We ran r2SCAN+rVV10 on In3BrF2 (Pn-3m) and found that its heat of formation is -1.4 eV/atom. We ran rev-vdW-DF2 on ZrV2N3 (P4/nmm, no. 129) (remark: doubtful: it includes the strain energy of another functional's geometry) and found that its heat of formation is -1.3 eV/atom. We ran r2SCAN on SrScPt2Ga4 (Amm2, no. 38) and found that its heat of formation is -0.8 eV/atom. When PtHf23N12 (Pmm2, no. 25) (no spin) is calculated with r2SCAN, the heat of formation is -1.3 eV/atom. We ran TM on La2RhCuB2N2 (P-4m2, no. 115) and found that its heat of formation is -1.0 eV/atom. We ran LAK on MgAl2PbO6 (P-3m1, no. 164) (remark: doubtful: it includes the strain energy of another functional's geometry) and found that its heat of formation is -2.4 eV/atom. When LuAlBr5Cl (P1, no. 1) is calculated with PET-OMat-S+D3(BJ) (machine-learned potential), the heat of formation is -1.8 eV/atom. When BaNiZn (P-6m2) is calculated with HSE06 (remark: doubtful: it includes the strain energy of another functional's geometry), the heat of formation is -0.1 eV/atom. We ran r2SCAN on Rh4IrCu (C2/m, no. 12) and found that its heat of formation is 0.0 eV/atom. We ran PET-OMat (a learned potential that was trained on PBE), at its own relaxed structure and not DFT's on ScAu2 (I4/mmm, no. 139) and found that its heat of formation is -0.8 eV/atom. As measured, ScAu2 (I4/mmm) has a formation enthalpy of -250.2 kJ/mol (high-temperature direct synthesis calorimetry). When Ba2Au4GaSi3 (P-4m2) is calculated with r2SCAN, the heat of formation is -0.5 eV/atom. When La4Zn (I4/mmm, no. 139) is calculated with r2SCAN, the heat of formation is -0.2 eV/atom. When LaAgIn5 (P4/mmm, no. 123) is calculated with SCAN, the heat of formation is -0.4 eV/atom. We ran r2SCAN+rVV10 on Ba8IrF2 (C2/m) and found that its heat of formation is -1.2 eV/atom. We ran r2SCAN+rVV10 on Cd4TeSe3 (P-43m, no. 215) and found that its heat of formation is -0.7 eV/atom. When Co4Ga3Al (P4/mmm, no. 123) is calculated with r2SCAN, the heat of formation is -0.3 eV/atom.